Task: estimate the r2SCAN meta-GGA result for NbGe2 (I4/mmm).
Answer: energy above the hull (EAH) 85 meV/atom, E_coh 4.97 eV per atom, density of states at the Fermi level 0.29 per eV per atom, bare Sommerfeld coefficient 2.04 mJ/(mol K²) and density ρ 8.11 g/cm3
As measured, NbGe2 (CrSi2 type, P6222) has a density of 8.295 g/cm³ (X-ray density). As measured, NbGe2 (P6222) has a Sommerfeld coefficient of 7.35 mJ/(mol K²) (by heat capacity, on a single crystal).

Task: estimate the r2SCAN meta-GGA result for PaPtO5 (C2/c).
Answer: energy above the hull (EAH) 123 meV/atom, E_coh 5.82 eV per atom, density of states at the Fermi level 0.42 per eV per atom, bare Sommerfeld coefficient 6.86 mJ/(mol K²), density ρ 8.72 g/cm3 and E_form (SOC) -2.115 eV per atom

Task: estimate the r2SCAN meta-GGA result for CuPd5As (P4/mmm).
Answer: energy above the hull (EAH) 13 meV/atom, E_coh 4.14 eV per atom, density of states at the Fermi level 0.41 per eV per atom, bare Sommerfeld coefficient 6.79 mJ/(mol K²) and density ρ 10.47 g/cm3

Q: What does r2SCAN, harmonic, at constant volume give for trisodium orthovanadate (Na3VO4) (Imma)?
A: The constant-volume heat capacity at 298 K (r2SCAN, harmonic approximation) is 156.0 J/(mol K).
In the lab, Na3VO4 (phase not stated) shows a heat capacity of 164.85 J/(mol K) (298 K).

Task: estimate the PBEsol+DMFT result for V2RbCsP4 (F-43m).
Answer: Sommerfeld coefficient 8.424 mJ/(mol K²)

Task: estimate the r2SCAN meta-GGA result for VHfGe (I4/mmm).
Answer: heat capacity at constant volume (50 K) 16.2 J/(mol K), heat capacity at constant volume (100 K) 42.6 J/(mol K), heat capacity at constant volume (200 K) 63.6 J/(mol K), heat capacity at constant volume (298 K) 69.3 J/(mol K), heat capacity at constant volume (600 K) 73.5 J/(mol K) and heat capacity at constant volume (1000 K) 74.4 J/(mol K)

Q: What does r2SCAN meta-GGA give for ordered In0.25Ga0.75N (Cm)?
A: The average atomic volume at 300 K is 12.48 Å³/atom, the theoretical density at a temperature of 300 K is 6.32 g/cm3, the bulk modulus without zero-point or thermal effects is 177 GPa, the 0 K bulk modulus is 173 GPa, the 300 K bulk modulus is 172 GPa and the isobaric heat capacity at 300 K is 36.6 J/(mol K).

Task: estimate the r2SCAN meta-GGA result for Fe67B27Ta6 metallic glass (remark: a learned potential made the glass).
Answer: vibrational entropy at 300 K 2.87 k_B per atom and ZPE 52.8 meV/atom

Q: What does r2SCAN+rVV10 give for Pb2LiBr6 (Pnnm)?
A: The energy above the hull (EAH) is 84 meV/atom, the E_coh is 2.86 eV per atom, the density of states at the Fermi level is 0.68 per eV per atom, the bare Sommerfeld coefficient is 14.40 mJ/(mol K²), the density ρ is 5.25 g/cm3 and the E_form (SOC) is -0.949 eV per atom.

Task: estimate the r2SCAN meta-GGA result for Ag3Ca4Ge (R-3m).
Answer: energy above the hull (EAH) 39 meV/atom, E_coh 3.02 eV per atom, density of states at the Fermi level 0.44 per eV per atom, bare Sommerfeld coefficient 8.24 mJ/(mol K²) and density ρ 4.71 g/cm3

Q: What does r2SCAN+U give for chromous fluoride (CrF2) (P2_1/c)?
A: The vibrational entropy at 50 K is 6.3 J/(mol K), the vibrational entropy at 100 K is 21.9 J/(mol K), the vibrational entropy at 200 K is 52.2 J/(mol K), the vibrational entropy at 298 K is 75.6 J/(mol K), the vibrational entropy at 600 K is 123.6 J/(mol K) and the vibrational entropy at 1000 K is 160.8 J/(mol K).
Measurements on it find a standard entropy of 89.7 J/(mol K) (298 K).

Task: estimate the PBEsol+DMFT result for NiCoRuW (Pmmm).
Answer: Sommerfeld coefficient 18.032 mJ/(mol K²)